Calculated properties

- GdMgTl in P63/mmc, No. 194: GGA-PBE largest site-resolved magnetic moment 7.14 Bohr magnetons, magnetization 1.09 T, abs(P(EF)) 42 %, energy of the lowest non-ferromagnetic order relative to the ferromagnetic state 1 meV per magnetic atom
- cubic double perovskite Sr2NiWO6: r²SCAN+U largest site-resolved magnetic moment 1.71 Bohr magnetons, magnetization 0.00 T, energy of the lowest non-ferromagnetic order relative to the ferromagnetic state -15 meV per magnetic atom [measured: Sr2NiWO6 (tetragonal B-site ordered double perovskite, I4/m): ordered moment 1.9 μB (for Ni, 1.5 K, neutron powder diffraction)]
- MnRuO3 in R-3: r²SCAN+U largest site-resolved magnetic moment 3.93 Bohr magnetons, magnetization 0.64 T, abs(P(EF)) 100 %, energy of the lowest non-ferromagnetic order relative to the ferromagnetic state 40 meV per magnetic atom
- SrNi2AlO6 in C2/m, No. 12: r²SCAN (remark: the magnetic order is undecided) largest site-resolved magnetic moment 0.48 Bohr magnetons, magnetization 0.10 T, abs(P(EF)) 100 %, energy of the lowest non-ferromagnetic order relative to the ferromagnetic state 1.2 meV per magnetic atom
- CrPt3 in Pm-3n, No. 223: GGA-PBE largest site-resolved magnetic moment 2.56 Bohr magnetons, magnetization 0.00 T, abs(P(EF)) 0.0 %, energy of the lowest non-ferromagnetic order relative to the ferromagnetic state -105 meV per magnetic atom [measured: CrPt3 (Pm-3m): ordered moment 2.22 μB (for Cr, 300 K, ordered alloy), net moment 0.63 μB/atom (from the magnetisation, on an annealed alloy)]
- Cu3Mo2Cl9 in Cm, No. 8: r²SCAN largest site-resolved magnetic moment 1.70 Bohr magnetons, magnetization 0.00 T
- Ni2FeCl7 in P1, No. 1: r²SCAN+rVV10 (remark: the magnetic order is undecided) largest site-resolved magnetic moment 3.89 Bohr magnetons, magnetization 0.06 T, energy of the lowest non-ferromagnetic order relative to the ferromagnetic state -14 meV per magnetic atom
- CoB2O4F2 in Cm, No. 8: r²SCAN+rVV10 largest site-resolved magnetic moment 1.71 Bohr magnetons, magnetization 0.00 T, energy of the lowest non-ferromagnetic order relative to the ferromagnetic state -5 meV per magnetic atom
- NbRhZn2 in Fm-3m, No. 225: r²SCAN (remark: the magnetic order is undecided) largest site-resolved magnetic moment 0.14 Bohr magnetons, magnetization 0.04 T, abs(P(EF)) 85 %, energy of the lowest non-ferromagnetic order relative to the ferromagnetic state 0.8 meV per magnetic atom
- VOF in Pmn21, No. 31: r²SCANh largest site-resolved magnetic moment 1.51 Bohr magnetons, magnetization 0.71 T, energy of the lowest non-ferromagnetic order relative to the ferromagnetic state 3 meV per magnetic atom
- ZrTi3H4 in Fmmm: r²SCAN (remark: the magnetic order is undecided) largest site-resolved magnetic moment 0.13 Bohr magnetons, magnetization 0.01 T, abs(P(EF)) 4 %, energy of the lowest non-ferromagnetic order relative to the ferromagnetic state 0.5 meV per magnetic atom
- LiFeSiO4 in I-4: r²SCAN+rVV10 largest site-resolved magnetic moment 3.74 Bohr magnetons, magnetization 0.00 T, energy of the lowest non-ferromagnetic order relative to the ferromagnetic state -3 meV per magnetic atom
- Mn2GeRuO6 in R3, No. 146: r²SCAN largest site-resolved magnetic moment 3.93 Bohr magnetons, magnetization 0.89 T, energy of the lowest non-ferromagnetic order relative to the ferromagnetic state 21 meV per magnetic atom
- Li10Ni27Sn3O40 in P1, No. 1: r²SCAN+U (remark: the magnetic order is undecided) largest site-resolved magnetic moment 1.71 Bohr magnetons
- α-NaVO2: r²SCAN largest site-resolved magnetic moment 1.47 Bohr magnetons [measured: NaVO2 (C2/m): ordered moment 0.98 μB (powder, for V)]
- Li4SbO5 in P-1: GGA-PBE largest site-resolved magnetic moment 0.29 Bohr magnetons, magnetization 0.12 T, abs(P(EF)) 100 %, energy of the lowest non-ferromagnetic order relative to the ferromagnetic state 7 meV per magnetic atom